DFT results

MACE-MPA-0 (machine-learned potential) gives tetragonal HfVNbN3 (I4mm) (remark: not the ground state) a volume of 11 Å³/atom.
DFT (r2SCAN) predicts that RbBiO2 (R-3m) has a volume of 19 Å³/atom.
r2SCAN+D4 predicts that monoclinic WO3 (P21/m) has a volume of 12 Å³/atom. In the lab, WO3 (P21/c) shows a volume of 13.24 Å³/atom (diffraction).
DFT (PBE) gives cubic BP ([111] axis strained uniaxially by +1.2%) a volume of 12 Å³/atom. In the lab, unstrained BP (F-43m) shows a volume of 11.77 Å³/atom (diffraction).